{"compound": "TiP-type zirconium monoarsenide", "system": "+2% biaxial strain in the (0001) plane", "method": "DFT (PBEsol)", "cell volume per atom [Å³ per atom]": 20.3, "measured": "unstrained ZrAs (P63/mmc): volume 20.16 Å³/atom (diffraction)"}
{"compound": "Hf₂CP", "space_group": "#160", "method": "SevenNet-0 (machine-learned potential)", "cell volume per atom [Å³ per atom]": 19.3}
{"compound": "Cu5O2(PO4)2", "space_group": "P-1", "method": "r2SCAN meta-GGA", "cell volume per atom [Å³ per atom]": 11.4, "measured": "volume 11.35 Å³/atom (diffraction)"}
{"compound": "Sn2Sb2Te5", "space_group": "R-3m", "method": "r2SCAN+rVV10", "cell volume per atom [Å³ per atom]": 32.7}
{"compound": "YC", "space_group": "Pnma", "method": "r2SCAN meta-GGA", "cell volume per atom [Å³ per atom]": 15.8}
{"compound": "tetragonal yttrium dicarbide", "space_group": "#139", "method": "DFT (PBE)", "cell volume per atom [Å³ per atom]": 14.0, "measured": "volume 13.95 Å³/atom (diffraction)"}
{"compound": "PtS (platinum(II) sulfide)", "space_group": "#131", "system": "-1.5% biaxial strain in the (001) plane", "method": "GFN1-xTB (tight binding)", "remark": "doubtful: it relaxed to a cell whose proportions differ from the given one's by over 8%", "cell volume per atom [Å³ per atom]": 18.4, "measured": "unstrained PtS (P42/mmc): volume 18.36 Å³/atom (diffraction)"}
{"compound": "zinc-blende boron phosphide", "method": "optB88-vdW", "cell volume per atom [Å³ per atom]": 12.1, "measured": "volume 11.77 Å³/atom (diffraction)"}
{"compound": "LiF (lithium fluoride)", "method": "r2SCAN meta-GGA", "cell volume per atom [Å³ per atom]": 8.1, "measured": "volume 8.17 Å³/atom (diffraction)"}
{"compound": "Ca₃RhPt₂Cd₃", "space_group": "#189", "method": "r2SCAN meta-GGA", "cell volume per atom [Å³ per atom]": 21.7}
{"compound": "Li2RuP2", "space_group": "P4/mbm", "method": "r2SCAN meta-GGA", "cell volume per atom [Å³ per atom]": 13.8}
{"compound": "Ca₂Rh₃Si", "space_group": "#194", "method": "r2SCAN meta-GGA", "cell volume per atom [Å³ per atom]": 17.1}
{"compound": "rock-salt YAs", "space_group": "Fm-3m", "system": "-4.5% biaxial strain in the (001) plane", "method": "DFT (PBE)", "cell volume per atom [Å³ per atom]": 22.9, "measured": "unstrained YAs (Fm-3m): volume 24.21 Å³/atom (diffraction)"}
{"compound": "Al2UO6", "space_group": "P-31m", "method": "r2SCAN+U", "cell volume per atom [Å³ per atom]": 10.4}
{"compound": "cristobalite-type BPO4", "space_group": "I-4", "system": "+3% biaxial strain in the (100) plane", "method": "PBEsol+D3", "cell volume per atom [Å³ per atom]": 10.4, "measured": "unstrained BPO4 (I-4): volume 10.38 Å³/atom (diffraction)"}
{"compound": "CsFe(SO₄)₂", "space_group": "#147", "method": "r2SCAN meta-GGA", "cell volume per atom [Å³ per atom]": 15.4}
{"compound": "Zn4TeO3", "space_group": "P-43m", "method": "DFT (PBEsol)", "cell volume per atom [Å³ per atom]": 15.0}
{"compound": "CoAl₄", "space_group": "#87", "method": "DFT (PBEsol)", "cell volume per atom [Å³ per atom]": 13.9}
{"compound": "CaPtH₃", "space_group": "#221", "method": "r2SCAN meta-GGA", "cell volume per atom [Å³ per atom]": 10.3}
{"compound": "ZrBr₄ (zirconium tetrabromide)", "space_group": "#13", "method": "HSE06+D3", "cell volume per atom [Å³ per atom]": 31.4}
{"compound": "TiW2", "space_group": "I4/mmm", "method": "DFT (PBEsol)", "cell volume per atom [Å³ per atom]": 15.6}
{"compound": "Laves phase CsBi2", "space_group": "Fd-3m", "method": "r2SCAN meta-GGA", "cell volume per atom [Å³ per atom]": 39.0}
{"compound": "α-germanium telluride", "method": "r2SCAN+rVV10", "cell volume per atom [Å³ per atom]": 27.2, "measured": "GeTe (Fm-3m): volume 27.27 Å³/atom (diffraction)"}
{"compound": "hexagonal close-packed titanium", "method": "PW91", "cell volume per atom [Å³ per atom]": 17.3, "measured": "volume 17.66 Å³/atom (diffraction)"}
{"compound": "KNaNi₂O₄", "space_group": "#8", "method": "r2SCAN+U", "cell volume per atom [Å³ per atom]": 10.8}
{"compound": "BaFe₂S₄", "space_group": "#44", "method": "r2SCAN+rVV10", "cell volume per atom [Å³ per atom]": 25.5}
{"compound": "NaCl (sodium chloride)", "method": "PBE0", "cell volume per atom [Å³ per atom]": 22.5, "measured": "volume 22.43 Å³/atom (diffraction)"}
{"compound": "Mn₂PtTe₃I₂", "space_group": "#164", "method": "r2SCAN+rVV10", "cell volume per atom [Å³ per atom]": 29.8}
{"compound": "CdCl₂ (cadmium chloride)", "space_group": "#166", "system": "at 3 GPa", "method": "PBE+D3", "cell volume per atom [Å³ per atom]": 22.9, "measured": "CdCl2 (R-3m) at ambient pressure: volume 24.94 Å³/atom (diffraction)"}
{"compound": "CuAu-ordered InGaP₂", "system": "+2% biaxial strain in the (001) plane", "method": "DFT (PBEsol)", "cell volume per atom [Å³ per atom]": 23.1}
{"compound": "wurtzite zinc sulfide", "system": "+2.4% uniaxial strain along [0001]", "method": "Stillinger-Weber (force field)", "cell volume per atom [Å³ per atom]": 19.9, "measured": "unstrained ZnS (P63mc): volume 19.81 Å³/atom (diffraction)"}
{"compound": "MoTeO₆", "space_group": "#148", "method": "r2SCAN+U", "cell volume per atom [Å³ per atom]": 12.1}